First-principles data

* Cs2AgCrCl6 in Fm-3m: r²SCAN+U+rVV10 m_e* 0.89 mₑ
* BaPdAs2 (110) surface in Cmcm, Ba termination above As: DFT (r2SCAN) work function Φ 2.48 eV
* CuNbO3F in P-1, (100) surface, ending in F over CuNbO2: DFT (r2SCAN) Δz of surface F (positive away from the slab center) 1.26 Å
* BaPtSbO6 in P312: DFT (r2SCAN) number of electrons in occupied 5p states per Ba atom 5.9, barycentre of the filled part of the Ba 5p band referenced to the Fermi energy -10.83 eV, number of electrons in occupied 5d states per Pt atom 7.3, barycentre of the filled part of the Pt 5d band referenced to the Fermi energy -4.39 eV, number of electrons in occupied 5s states per Sb atom 0.7, barycentre of the filled part of the Sb 5s band referenced to the Fermi energy -8.02 eV
* Hf3GaC in Cmcm, neutral Hf_i, 30-atom cell, from the pure elements: r²SCAN+D3(BJ)-ATM formation energy 5.84 eV
* Ca5Al2Bi in I4/mcm: DFT (r2SCAN) magnitude of the Bi quadrupole coupling constant 25.1 MHz, highest Bi NQR frequency 4.19 MHz
* Y2C in Fd-3m, (001) surface, 5.1 Å film: DFT (LDA) work function Φ 2.21 eV [experimental value: Y2C (R-3m): work function = 2.9 eV (polycrystal, photoelectron spectroscopy)]
* Ni2Rh in Immm: DFT (r2SCAN) maximum magnetic moment on an individual atom 0.93 μB, volume magnetization μ_0M 0.86 T, lowest energy among non-FM spin configurations, referenced to FM 84 meV per magnetic atom
* palladium diarsenide (100) [Pa-3] deposited on germanium telluride (100) [Fm-3m]: r²SCAN+rVV10 shortest nearest-neighbour distance across the interface 2.52 Å, dipole-induced potential shift at the interface 0.69 eV
* Ti2CSe in R3m: DFT (r2SCAN) CIELAB lightness L* 70, CIELAB a* 5, colour coordinate b* -1, C* (CIELAB color) 5
* Li3Mn2TaS6 in C2/m: DFT (r2SCAN) ΔH_f -1.27 eV atom⁻¹
* MnNi6Ge in Fm-3m: DFT (r2SCAN) rigidity modulus 93 GPa, Young's modulus 241 GPa
* Rb2AuH5 in I4mm: HISS calculated energy gap 2.91 eV
* TlLaCr2O8 in P4/nnc: DFT (r2SCAN) ΔH_f -2.24 eV atom⁻¹
* In2S3 (indium sulfide) in Cc, -3% uniaxial strain along [010]: hybrid DFT (HSE06) longest center-to-vertex distance in the S coordination polyhedron 2.740 Å, average transverse strain 1.326 %
* CdSe (cadmium selenide) in Fm-3m: DFT (r2SCAN) ΔH_f -0.66 eV atom⁻¹ [experimental value: CdSe (P63mc): formation enthalpy = -144.4 kJ/mol (298 K, third-law analysis of optical vapour pressures and published emf data)]